Calculated properties

* rhombohedral MgPd4Ga2Al (No. 166): r2SCAN meta-GGA fraction of daylight transmitted by a 10-nm-thick film 69 %, hyperbolic window width 0.00 eV, average imaginary part of the interband relative permittivity (800–2500 nm) 12
* monoclinic AgAuTe4 (No. 13): r2SCAN+rVV10 isotropic modulus of rigidity 21.0 GPa, isotropic Young's modulus 52.8 GPa, Poisson coefficient ν in the isotropic approximation 0.257, C11 64.9 GPa, C12 27.8 GPa, C13 24.2 GPa
* monoclinic Cs2P2MnSe6 (No. 14): HSE06 hybrid DFT calculated largest Eg near the Fermi energy 2.718 eV, calculated HOMO-LUMO gap 2.718 eV, max. atomic spin moment ms 4.633 μ_B; vs experiment: band gap = 2.19 eV (powder, 295 K, diffuse reflectance)
* CeHBr2 (R3m): r2SCAN+rVV10 Bader partial charge averaged over Ce sites 1.89 e, Bader partial charge averaged over H sites -0.59 e, Bader partial charge averaged over Br sites -0.65 e